DFT-r2SCAN gives tetragonal V4Mn5Si (P4/mmm, no. 123) a V/N of 13.1 A^3/atom.
DFT-PBEsol gives Ga2Al4AsSb5 (Pmm2) a V/N of 28.0 A^3/atom.
SevenNet-l3i5 (machine-learned potential) predicts that Cd5PbS3Se3 (P3m1) has a V/N of 29.6 A^3/atom.
DFT-r2SCAN predicts that a random alloy of AgIn0.733Rh0.267O2 (R-3m) has a V/N of 14.2 A^3/atom.
DFT (LDA) gives tetragonal CaGeO (P4/nmm, no. 129) a V/N of 15.6 A^3/atom.
MACE-MPA-0+D3(BJ) (machine-learned potential) gives monoclinic ZnAl2ZrN4 (Pm, no. 6) a V/N of 12.0 A^3/atom.
DFT-r2SCAN predicts that tetragonal YNi4As2 (P4_2/mnm, no. 136) has a V/N of 13.9 A^3/atom.
DFT-r2SCAN predicts that Ba3La4O9 (Cc) has a V/N of 17.7 A^3/atom.
r²SCAN+U gives rhombohedral Ba2InMoO6 (R-3m, no. 166) a V/N of 14.9 A^3/atom.
DFT-PBEsol gives ScMnF5 (C2/c) a V/N of 14.1 A^3/atom.
DFT-r2SCAN gives orthorhombic LaIrGe (Pnma, no. 62) a V/N of 20.8 A^3/atom.
HSE06+D3 gives orthorhombic AgC6F5 (Cmcm, no. 63) a V/N of 13.4 A^3/atom. Experiment gives it a volume of 13.15 Å³/atom (173 K, diffraction).
revTPSS predicts that CsCl-type ZrCo has a V/N of 15.9 A^3/atom. When ZrCo (Pm-3m) is measured, the volume is 16.09 Å³/atom (diffraction).
r²SCAN+rVV10 gives orthorhombic Nb2B3Sb (Cmcm, no. 63) a V/N of 13.1 A^3/atom.
DFT-r2SCAN predicts that rhombohedral Ra2PrBiO6 (R-3, no. 148) has a V/N of 17.5 A^3/atom.
rev-vdW-DF2 predicts that bixbyite Lu2O3 has a V/N of 13.9 A^3/atom. Experiment gives Lu2O3 (Ia-3) a volume of 14.04 Å³/atom (diffraction).
OFR2 predicts that Cs2OsO2F4 (C2/m) (-1.2% uniaxial strain along [001]) has a V/N of 18.0 A^3/atom.
WC predicts that cubic Mn2OsSi (F-43m, no. 216) has a V/N of 11.9 A^3/atom.
DFT (LDA) gives tetragonal Zr2Ti2CuAg (P4mm, no. 99) a V/N of 17.1 A^3/atom.
DFT-PBEsol predicts that tetragonal Mg2Zn3S4Se (I-4m2, no. 119) has a V/N of 21.1 A^3/atom.
r²SCAN+rVV10 predicts that Ti2ZnN MAX phase (uniaxially strained by +1.2% along [1-100]) has a V/N of 13.0 A^3/atom.
DFT-r2SCAN gives BaAg2SiSe3S (Cm) a V/N of 25.5 A^3/atom.
r²SCAN+rVV10 predicts that monoclinic C5H10 (P2_1/c, no. 14) has a V/N of 7.2 A^3/atom.
DFT-PBEsol predicts that rhombohedral HgBe2S2Se (R3m, no. 160) has a V/N of 18.2 A^3/atom.